## Al2CdSe4 (I-4, 14 atoms per cell, diffraction)
Lab-measured results
unit cell volume: 352.7 Å³

## La2MgTiO6 (P21/c, 20 atoms per cell, diffraction)
Lab-measured results
unit cell volume: 241.9 Å³

## TmH3 (LaF3 type (tysonite), P63/mmc, Z = 2)
Lab-measured results
unit cell volume: 72.79 Å³

## GaIr (CsCl type, Pm-3m, 2 atoms per cell)
Lab-measured results
unit cell volume: 27.11 Å³

## Ir3Ti (L1_2, Pm-3m, Z = 1)
Lab-measured results
unit cell volume: 56.93 Å³

## Cs2TeBr6 (Fm-3m, Z = 4, diffraction)
Lab-measured results
unit cell volume: 1291 Å³

## Ta2VC2 (R-3m, hexagonal axes, Z = 3, hexagonal cell, X-ray powder diffraction)
Lab-measured results
unit cell volume: 175.1 Å³

## ZrGa2 (Cmmm, 12 atoms per cell, diffraction)
Lab-measured results
unit cell volume: 212.3 Å³

## K6Na2MnH24W6O36 (R-3m, hexagonal axes, 225 atoms per cell, diffraction)
Lab-measured results
unit cell volume: 2693 Å³

## NaNbO3 (Pm-3m, Z = 1, diffraction)
Lab-measured results
unit cell volume: 61.18 Å³

## NaYbS2 (α-NaFeO2 type, R-3m, hexagonal axes, 12 atoms per cell, X-ray diffraction)
Lab-measured results
unit cell volume: 262.5 Å³

## DyAuCu4 (AuBe5 type, F-43m, 24 atoms per cell, 298 K, annealed at 500 C, value read from a graph, X-ray powder diffraction)
Lab-measured results
unit cell volume: 357.6 Å³

## As (Cmce, 8 atoms per cell, diffraction)
Lab-measured results
unit cell volume: 177 Å³

## BaCo2(PO4)2 (R-3, hexagonal axes, 39 atoms per cell, 298 K)
Lab-measured results
unit cell volume: 474 Å³

## Ba0.5Sr0.5MnO3 (alloy, 4H hexagonal perovskite, P63/mmc, 20 atoms per cell, 300 K, powder XRD)
Lab-measured results
unit cell volume: 243.9 Å³

## GaAs (zincblende, F-43m, Z = 4)
Lab-measured results
unit cell volume: 180.5 Å³

## CdH14C10N4 (P3221, Z = 3, 200 K, diffraction)
Lab-measured results
unit cell volume: 889.9 Å³

## YbS (Fm-3m, 8 atoms per cell, diffraction)
Lab-measured results
unit cell volume: 183 Å³

## KAuSe5 (Ibam, 56 atoms per cell, diffraction)
Lab-measured results
unit cell volume: 1600 Å³

## YbNi2Ge2 (tetragonal ThCr2Si2-type, I4/mmm, 10 atoms per cell)
Lab-measured results
unit cell volume: 155.8 Å³

## ZrNi5 (F-43m, 24 atoms per cell, powder, X-ray diffraction)
Lab-measured results
unit cell volume: 301.8 Å³

## CaV2H8O10 (P-1, Z = 2, 298 K, diffraction)
Lab-measured results
unit cell volume: 425.4 Å³

## MnS (NaCl type, Fm-3m, 8 atoms per cell)
Lab-measured results
unit cell volume: 143.9 Å³

## SrPd2 (Fd-3m, Z = 8, diffraction)
Lab-measured results
unit cell volume: 474.6 Å³

## HfPtGe (Pnma, Z = 4, quoted from experiment)
Lab-measured results
unit cell volume: 198.7 Å³

## Nd3Co13B2 (P6/mmm, 18 atoms per cell, diffraction)
Lab-measured results
unit cell volume: 240.3 Å³

## Sn (I41/amd, 4 atoms per cell)
Lab-measured results
unit cell volume: 108.2 Å³

## CuAgO2 (R-3m, hexagonal axes, 12 atoms per cell, diffraction)
Lab-measured results
unit cell volume: 148.7 Å³

## H5C2S2N3O4 (P212121, Z = 4, 120 K, diffraction)
Lab-measured results
unit cell volume: 694.5 Å³

## UTl2Te2O8 (P-1, Z = 2, diffraction)
Lab-measured results
unit cell volume: 471.1 Å³

## K2Na2Eu4Nb2O13 (C2/c, 92 atoms per cell, 294 K, diffraction)
Lab-measured results
unit cell volume: 1366 Å³

## Ca2AsClO4 (Pbcm, Z = 4, diffraction)
Lab-measured results
unit cell volume: 496.6 Å³